Calculated properties

crystal & symmetry & system & functional & remark & result & experiment \\
\hline
Fm-3m NbN(100) on R-3m Ti8C5(01-12) & - & - & r2SCAN+rVV10 & - & work of separation 4.36 J/m²; shortest nearest-neighbour distance across the interface 2.05 Å; contact potential -0.839 eV & - \\
SnAtCl & Pnma, #62 & - & r2SCAN+rVV10 & - & minimum tin–chlorine bond distance d$_{min}$ 2.61 Å; minimum tin–astatine bond distance d$_{min}$ 3.15 Å & - \\
Ti$_{2}$Co$_{2}$Sn & R-3m, #166 & - & r²SCAN & - & stiffness coefficient c$_{11}$ 247 GPa; stiffness coefficient c$_{12}$ 70.2 GPa; stiffness coefficient c$_{13}$ 76.3 GPa; stiffness coefficient c$_{33}$ 296 GPa; stiffness coefficient c$_{44}$ 61.6 GPa; stiffness coefficient c$_{14}$ -22.4 GPa & - \\
In$_{2}$Ga$_{5}$PSb$_{6}$ & R3m, #160 & +3.6% uniaxial deformation along [0001] & HSE & - & calculated bandgap 0.0 eV & - \\
Fe$_{5}$Al$_{2}$ & R-3m, #166 & - & r²SCAN & - & perceptual lightness L* 78; a* 1; CIELAB chroma C* 4 & - \\
GaAlTeO$_{6}$ & P4$_{2}$nm, #102 & - & r²SCAN & - & ΔE$_{f}$ -2.0 eV per atom & - \\
Sc$_{3}$NiRh & P2$_{1}$/m, #11 & - & r²SCAN & - & g(E$_{F}$) 0.64 per eV per atom & - \\
crystalline Nb3Hf on amorphous ZrO2 & - & - & r2SCAN with HSE06 band edges & a learned potential made the glass; doubtful & hole injection barrier 4.208 eV & - \\
CaAg$_{2}$In$_{5}$ & Immm, #71 & - & r²SCAN & - & modulus of rigidity (G) 18.7 GPa; Young's modulus (Y) 50.2 GPa; Poisson ratio (ν) 0.34; density ρ 7.05 g/cm3; bulk modulus 52.6 GPa; universal anisotropic index 0.29 & - \\
Y$_{2}$Ru$_{2}$Si$_{2}$C & C2/m, #12 & - & r²SCAN & - & stiffness coefficient c$_{46}$ -4.9 GPa & - \\
Sr2W2O7 & C2/c & - & r2SCAN+U & - & volume per atom 14 Å³/atom & - \\
Na$_{4}$MnO$_{4}$ & Fmm2, #42 & - & PBEsol+DMFT at 600 K & - & spectral weight on magnetic ions normalised to the total at the poorer edge of the DMFT energy gap, assigned 0 if there is no gap or a broad band sets it 56 % & - \\
ReNi$_{2}$Pd$_{2}$Cu$_{3}$ & P4mm, #99 & - & PET-OMat-S (machine-learned potential) & - & volume per atom 13 Å³/atom & - \\
NiMnSe$_{3}$ & R-3, #148 & - & r²SCAN & - & V$_{zz}$(Ni) -0.43 ×10²¹ V/m²; (V$_{xx}$ − V$_{yy}$)/V$_{zz}$ at the Ni site 0.00; Ni quadrupolar coupling constant C$_{Q}$ (absolute value) 1.68 MHz; highest pure quadrupole resonance frequency of nickel 0.842 MHz; V$_{zz}$(Mn) 0.43 ×10²¹ V/m²; (V$_{xx}$ − V$_{yy}$)/V$_{zz}$ at the Mn site 0.00 & - \\
Sr$_{4}$Ta$_{2}$O$_{9}$ & P-3c1, #165 & temp. 300 K & r²SCAN & - & κ$_{L}$ along a in a single 100 nm grain 1.5 W/m·K; grain-interior phonon thermal conductivity parallel to b at 100 nm grain size 1.5 W/m·K; κ$_{L}$ ∥ c (within one 100 nm grain) 1.7 W/m·K & - \\
a-As$_{30}$S$_{70}$ & - & - & r2SCAN+rVV10 & a learned potential made the glass; this method failed its lab check; its conductivities tend to be low & Allen–Feldman (AF) thermal conductivity at T = 300 K 0.177 W/m·K; heat diffusivity at 300 K 0.129 mm²/s & - \\
Cu2ZnGeTe3S & Cm & electrons & HSE06 with spin–orbit coupling & - & Seebeck coefficient at 600 K and a carrier concentration of 1e+18 cm⁻³ -357 μV K⁻¹; Seebeck coefficient at 600 K and a carrier concentration of 1e+19 cm⁻³ -229 μV K⁻¹; Seebeck coefficient at 600 K and a carrier concentration of 1e+20 cm⁻³ -110 μV K⁻¹ & - \\
BaRhZnGa & R3m, #160 & - & r²SCAN & - & stiffness coefficient c$_{11}$ 125 GPa; stiffness coefficient c$_{12}$ 66.9 GPa; stiffness coefficient c$_{13}$ 27.6 GPa; stiffness coefficient c$_{33}$ 86.7 GPa; stiffness coefficient c$_{44}$ 9.6 GPa; stiffness coefficient c$_{14}$ -1.4 GPa & - \\
La4CuAl & P21/m & - & r²SCAN & - & V$_{zz}$(Cu) 8.01 ×10²¹ V/m²; (V$_{xx}$ − V$_{yy}$)/V$_{zz}$ at the Cu site 0.34; Cu quadrupolar coupling constant C$_{Q}$ (absolute value) 42.6 MHz; highest pure quadrupole resonance frequency of copper 21.7 MHz; V$_{zz}$(Al) -0.69 ×10²¹ V/m²; (V$_{xx}$ − V$_{yy}$)/V$_{zz}$ at the Al site 0.49 & - \\
ordered MgTe$_{0.5}$Se$_{0.5}$ & I-42d, #122 & Vac$_{Mg}$ & HSE & - & (2+/0) defect level above the top of the valence band 0.82 eV; (2+/0) defect level below the bottom of the conduction band 2.45 eV; acceptor ionization energy (0/-) 1.28 eV; (0/-) defect level below the bottom of the conduction band 1.99 eV; (-/2-) defect level above the top of the valence band 1.55 eV; (-/2-) defect level below the bottom of the conduction band 1.71 eV & - \\
BiMgO$_{3}$(001) slab & P2$_{1}$/c, #14 & top layer MgO, then MgO, from the bulk band edges & r²SCAN & - & valence band maximum below the vacuum level 6.1 eV & - \\
Y6InBiO2 & Fm-3m & +0.5% uniaxial strain along [110] & HSE & - & frequency of the lowest Γ-point optical mode (negative values denote imaginary frequencies) 65.09 1/cm & - \\
CsNaCaI$_{3}$Br & Cmc2$_{1}$, #36 & - & r²SCAN & - & volume per atom 41 Å³/atom & - \\
RbICl & P-1, #2 & - & HSE & - & calculated widest gap in the density of states around E$_{F}$ 3.004 eV; calculated energy separation between the highest filled and lowest empty states 3.004 eV & - \\
Hf$_{3}$Si$_{2}$ & P4/mbm, #127 & Nb$_{Hf}$ (6-fold site), 8.33% Nb doping & r²SCAN & - & near-Fermi-level density of states (DOS, window half-width ≈ 0.4 eV) 0.585 states/eV per atom & - \\
Cs2TlTiOF5 & I4mm & - & r²SCAN & - & valence-band separation E$_{v1}$ − E$_{v2}$ 0.75 eV & - \\
α-PbO & - & Bi$_{Pb}$ & r2SCAN+rVV10 with HSE06 band edges & further charges may be stable & (+/0) defect level above the top of the valence band 1.87 eV; donor ionization energy (+/0) 0.02 eV & - \\
CoIr & I41/amd & - & r²SCAN & - & volume per atom 13 Å³/atom & - \\
MnFe(PO$_{4}$)$_{2}$ & P2$_{1}$/m, #11 & - & r2SCAN+U & - & bulk modulus divided by modulus of rigidity 1.33; longitudinal sound velocity 5.78 km s⁻¹; transverse wave speed c$_{T}$ 3.54 km s⁻¹; average sound speed v$_{avg}$ 3.91 km s⁻¹; Debye temperature 517 K; theoretical minimum κ$_{L}$ 1.4 W/m·K & - \\
CuTlSe$_{2}$ & P-4m2, #115 & - & PET-OMAD-S (machine-learned potential) & - & ΔE$_{f}$ -0.2 eV per atom & CuTlSe2 (I-42d): formation enthalpy -97.22 kJ/mol (298 K, EMF with liquid electrolyte) \\
Na$_{3}$BiPu$_{2}$S$_{6}$ & C2/m, #12 & - & r²SCAN & - & minimum plutonium–sulfur bond distance d$_{min}$ 2.81 Å; minimum bismuth–sulfur bond distance d$_{min}$ 2.83 Å; minimum sodium–sulfur bond distance d$_{min}$ 2.93 Å & - \\
Au(111)–La$_{2}$SiO$_{5}$(−101) interface & - & - & r2SCAN+rVV10 & this method failed a lab check: a work of adhesion's change between two substrates & work of separation 0.72 J/m²; min(W$_{sep}$, 2γ_metal) 0.72 J/m²; contact angle (CA) 115 deg & - \\